## PbOsF7 [P-1]
r2SCAN+rVV10 results
mean combined spin moment of each Os atom and the polarization it induces: 3 Bohr magnetons

## LaYIn2Se4 [P2/m]
r2SCAN and r2SCAN+rVV10 results
static k value: 31.0

## FrNaF$_{2}$ [No. 129]
r2SCAN shifted to the HSE06 gap + SOC results
static index of refraction (electronic only): 1.52
high-frequency dielectric constant: 2.32
refractive index at a wavelength of 589 nm: 1.54
Δn(λ → ∞): 0.008
double refraction for 589 nm light: 0.008
reciprocal dispersive power: 70

## SrGeP2O8 [C2/m]
mBEEF results
volume: 12.4 A^3/atom
measured: SrGeP2O8 (C2/c): volume = 12.17 Å³/atom (293 K, diffraction)

## CsMgH$_{3}$ [No. 166], cesium monovacancy (VCs), 3a site (0, 0, 0), in equilibrium with the host's decomposition products
r2SCAN with HSE06 band edges results
remark: further charges may be stable
E$_{f}$(q = 0, E$_{F}$ = E$_{VBM}$): 2.93 eV
E$_{f}$(q = -1, E$_{F}$ = E$_{VBM}$): 4.03 eV

## Cd4Sb2S [I4/mmm]
DFT (PBEsol) results
DOS within ~0.2 eV of E$_{F}$: 0.407 states/eV per atom

## LiNiNbO$_{4}$ [No. 95]
r2SCAN+U results
MFP above which phonons contribute half of κ$_{L}$ at 300 K from the Boltzmann transport equation with r²SCAN+U: 39.2 nm
four-phonon contribution to the total scattering rate of heat-carrying phonons at 300 K (BTE, r2SCAN+U): 5.4 %
enhancement of lattice thermal conductivity by isotopic purification at 300 K (r2SCAN+U): 0.52 %

## Gd$_{3}$Al$_{5}$O$_{12}$ [No. 230]
Meep, on r2SCAN with the gap of HSE06 results
wire-grid extinction ratio (ER) at λ = 193 nm: 2.2 dB
transmission of the wire grid at 193 nm: 85 %